Crystal, Symmetry, Case, Functional, Remark, Result, experiment
ordered Mg0.5Zn0.5S, P-4m2, antisite sulfur on the zinc sublattice (SZn), r2SCAN with HSE06 band edges, -, transition level above valence band (-1/-2) 2.28 eV; transition level below conduction band (-1/-2) 1.53 eV, -
tin(IV) sulfide (SnS2), R-3m, -, r2SCAN+rVV10, -, formation energy -0.50 eV/atom, "SnS2 (hexagonal, P-3m1): formation enthalpy = -153.6 kJ/mol, or -0.5307 eV/atom (298.15 K)"
monoclinic hafnia, P2_1/c, nitrogen–fluorine defect pair (NO–FO), PBE0, at or just beyond a band edge in HSE06, transition level above valence band (-1/-2) 6.21 eV; transition level below conduction band (-1/-2) 0.24 eV, -
SrZnCmRuO6, Pc, -, r2SCAN meta-GGA, -, energy above hull 8 meV/atom; cohesive energy 5.36 eV/atom; density 8.14 g/cm³; net moment 0.00 μB per formula unit; formation energy with spin-orbit coupling -2.312 eV/atom, -
β-magnesium dichloride, P-3m1, valence-band holes, r2SCAN+SOC, -, Seebeck coefficient at 600 K (doping 1e+18 per cm³) 696 μV/K; Seebeck coefficient at 600 K (doping 1e+19 per cm³) 498 μV/K; Seebeck coefficient at 600 K (doping 1e+20 per cm³) 302 μV/K; Seebeck coefficient at 600 K (doping 1e+21 per cm³) 126 μV/K, -
C12H10MgO5S, C2/c, "missing hydrogen atom (VH), Wyck. 8f, x/a = 0.19, y/b = 0.31, z/c = 0.2", r2SCAN+rVV10 with HSE06 band edges, -, transition level above valence band (0/-1) 2.96 eV; transition level below conduction band (0/-1) 1.22 eV, -
hexagonal dinickel silicide, -, -, r2SCAN meta-GGA, -, mean Bader charge (Ni) -0.30 e; mean Bader charge (Si) 0.60 e, -
La2Cu4Ge3As, P4mm, -, r2SCAN meta-GGA, -, resistivity times mean free path along worst axis 76.2 ×10⁻¹⁶ Ω m², -
Sc3Pd4Al, I4/mmm, -, r2SCAN meta-GGA, -, "electrons per atom (filled shells, Sc 3d) 1.7; band centre from the Fermi level (filled shells, Sc 3d) -2.63 eV; electrons per atom (filled shells, Pd 4d) 9.3; band centre from the Fermi level (filled shells, Pd 4d) -3.74 eV; electrons per atom (filled shells, Al 3p) 2.5; band centre from the Fermi level (filled shells, Al 3p) -3.18 eV", -
Y2FeC4, Ibam, -, r2SCAN meta-GGA, -, mean phonon frequency 435 cm-1; Debye temperature of the mean phonon frequency 835 K; widest phonon gap 606 cm-1; zero point energy 81.0 meV/atom; isochoric specific heat at 298 K 0.440 J/(g K), -
white tin (tin), -, +0.5% [001] uniaxial strain, SCAN, -, volume 27.5 Å³/atom, "unstrained Sn (I41/amd): volume = 27.06 Å³/atom (298 K, diffraction)"
HfTiSi, P4/nmm, +2.4% [110] uniaxial strain, HISS, -, theoretical band gap 0.00 eV, -
WTeSe, P-3m1, -, r2SCAN+rVV10, -, distance to the next valence band 0.13 eV, -
C54 RuAl2(111)/hexagonal BN(0001) heterojunction, -, -, r2SCAN+rVV10 with HSE06 band edges, -, valence offset (film less substrate) 3.36 eV; conduction offset (film less substrate) -1.56 eV, -
rutile ruthenium(IV) oxide, -, -, SevenNet-l3i5 (machine-learned potential), without LO-TO splitting, highest zone-center phonon 566 cm-1, "highest zone-centre phonon = 716 cm⁻¹ (rutile, single crystal, B2g, highest of Raman-active modes only, Raman scattering)"
beta-VO(PO4), Pnma, -, r2SCAN meta-GGA, -, energy above hull 0.0 meV/atom; cohesive energy 5.61 eV/atom; density 3.23 g/cm³, -